DFT results

CuAu-ordered Ga₀.₅Al₀.₅N (space group P-4m2, no. 115); r2SCAN meta-GGA; equilibrium volume at 300 K: 10.99 A^3/atom; density ρ at T = 300 K: 4.71 g/cm^3; static-lattice bulk modulus: 204 GPa; 0 K bulk modulus: 199 GPa; 300 K bulk modulus: 198 GPa; isobaric heat capacity at 300 K: 32.8 J/(mol K)
AgTi2(PO4)3 (space group R-3c); r2SCAN meta-GGA; equilibrium volume at 300 K: 12.96 A^3/atom; density ρ at T = 300 K: 3.48 g/cm^3; static-lattice bulk modulus: 141 GPa; 0 K bulk modulus: 138 GPa; 300 K bulk modulus: 138 GPa; isobaric heat capacity at 300 K: 299 J/(mol K)
Mg3N2 (space group Ia-3); r2SCAN meta-GGA; equilibrium volume at 300 K: 12.42 A^3/atom; density ρ at T = 300 K: 2.70 g/cm^3; static-lattice bulk modulus: 119 GPa; 0 K bulk modulus: 115 GPa; 300 K bulk modulus: 114 GPa; isobaric heat capacity at 300 K: 94.0 J/(mol K); vs measured: density 2.71 g/cm³ (cubic, 298 K), heat capacity 104.56 J/(mol K) (298 K)
cubic BaF₂; r2SCAN meta-GGA; equilibrium volume at 300 K: 20.17 A^3/atom; density ρ at T = 300 K: 4.81 g/cm^3; static-lattice bulk modulus: 61 GPa; 0 K bulk modulus: 59 GPa; 300 K bulk modulus: 57 GPa; isobaric heat capacity at 300 K: 71.7 J/(mol K); vs measured: volume 19.86 Å³/atom (diffraction), density 4.88 g/cm³ (single crystal), bulk modulus 58.4 GPa (single crystal, 298 K, from single-crystal elastic constants), heat capacity 71.1 J/(mol K) (300.7 K)
Cu2HgSiS4 (space group I-42m); r2SCAN meta-GGA; equilibrium volume at 300 K: 19.42 A^3/atom; density ρ at T = 300 K: 5.17 g/cm^3; static-lattice bulk modulus: 81 GPa; 0 K bulk modulus: 78 GPa; 300 K bulk modulus: 77 GPa; isobaric heat capacity at 300 K: 180.0 J/(mol K); vs measured: Cu2HgSiS4 (orthorhombic, Pmn21): density 5.2271 g/cm³ (X-ray density)
sudovikovite (PtSe₂); r²SCAN+rVV10; equilibrium volume at 300 K: 21.36 A^3/atom; density ρ at T = 300 K: 9.15 g/cm^3; isobaric heat capacity at 300 K: 71.1 J/(mol K); specific heat capacity at 300 K: 0.202 J/g·K; vs measured: volume 20.18 Å³/atom (diffraction), density 9.53 g/cm³
orthorhombic perovskite CaVO₃; r²SCAN+U; equilibrium volume at 300 K: 10.88 A^3/atom; density ρ at T = 300 K: 4.24 g/cm^3; static-lattice bulk modulus: 185 GPa; 0 K bulk modulus: 181 GPa; 300 K bulk modulus: 178 GPa; isobaric heat capacity at 300 K: 99.0 J/(mol K); vs measured: density 4.291 g/cm³ (perovskite type, X-ray cell volume)
BaMgGe (space group P4/nmm); r2SCAN meta-GGA; equilibrium volume at 300 K: 29.24 A^3/atom; density ρ at T = 300 K: 4.43 g/cm^3; static-lattice bulk modulus: 35 GPa; 0 K bulk modulus: 34 GPa; 300 K bulk modulus: 33 GPa; isobaric heat capacity at 300 K: 73.2 J/(mol K); vs measured: volume 28.42 Å³/atom (diffraction), density 4.54 g/cm³ (anti-PbFCl type, directly measured density)
SrAu₂O₄ (space group I4₁/a, no. 88); r2SCAN meta-GGA; equilibrium volume at 300 K: 14.20 A^3/atom; density ρ at T = 300 K: 9.11 g/cm^3; static-lattice bulk modulus: 105 GPa; 0 K bulk modulus: 102 GPa; 300 K bulk modulus: 100 GPa; isobaric heat capacity at 300 K: 139.3 J/(mol K); vs measured: volume 13.88 Å³/atom (diffraction)
PtGe2 (space group Pnnm); r2SCAN meta-GGA; equilibrium volume at 300 K: 17.96 A^3/atom; density ρ at T = 300 K: 10.49 g/cm^3; static-lattice bulk modulus: 111 GPa; isobaric heat capacity at 300 K: 73.8 J/(mol K); specific heat capacity at 300 K: 0.217 J/g·K; electronic contribution to the heat capacity: 0.6 J/(mol K); vs measured: volume 17.39 Å³/atom (diffraction)
Cu₂BeGeS₄ (space group I-42m, no. 121); r2SCAN meta-GGA; equilibrium volume at 300 K: 17.36 A^3/atom; density ρ at T = 300 K: 4.03 g/cm^3; static-lattice bulk modulus: 88 GPa; 0 K bulk modulus: 86 GPa; 300 K bulk modulus: 84 GPa; isobaric heat capacity at 300 K: 175.2 J/(mol K)
LaMg₂Pd (space group Cmcm, no. 63); r2SCAN meta-GGA; equilibrium volume at 300 K: 24.13 A^3/atom; density ρ at T = 300 K: 5.06 g/cm^3; static-lattice bulk modulus: 56 GPa; 0 K bulk modulus: 55 GPa; 300 K bulk modulus: 53 GPa; isobaric heat capacity at 300 K: 98.4 J/(mol K)
ordered Sn₀.₈₇₅Ge₀.₁₂₅O₂ (space group Immm, no. 71); r2SCAN meta-GGA; equilibrium volume at 300 K: 11.83 A^3/atom; density ρ at T = 300 K: 6.78 g/cm^3; static-lattice bulk modulus: 205 GPa; 0 K bulk modulus: 200 GPa; 300 K bulk modulus: 198 GPa; isobaric heat capacity at 300 K: 55.5 J/(mol K)
beta-SiC; r2SCAN meta-GGA; equilibrium volume at 300 K: 10.43 A^3/atom; density ρ at T = 300 K: 3.19 g/cm^3; static-lattice bulk modulus: 227 GPa; 0 K bulk modulus: 222 GPa; 300 K bulk modulus: 221 GPa; isobaric heat capacity at 300 K: 26.8 J/(mol K); vs measured: volume 10.35 Å³/atom (diffraction), density 3.21 g/cm³ (β, cubic, theoretical), bulk modulus 218 GPa (3C, XRD), heat capacity 26.9 J/(mol K) (cubic, 298 K)
SrTa4O11 (space group P6322); r2SCAN meta-GGA; equilibrium volume at 300 K: 13.22 A^3/atom; density ρ at T = 300 K: 7.75 g/cm^3; static-lattice bulk modulus: 187 GPa; 0 K bulk modulus: 184 GPa; 300 K bulk modulus: 183 GPa; isobaric heat capacity at 300 K: 302 J/(mol K); vs measured: volume 13.05 Å³/atom (295 K, diffraction)
LaYO3 (space group P21/m); r2SCAN meta-GGA; equilibrium volume at 300 K: 18.91 A^3/atom; density ρ at T = 300 K: 4.84 g/cm^3; static-lattice bulk modulus: 83 GPa; 0 K bulk modulus: 80 GPa; 300 K bulk modulus: 77 GPa; isobaric heat capacity at 300 K: 104.5 J/(mol K)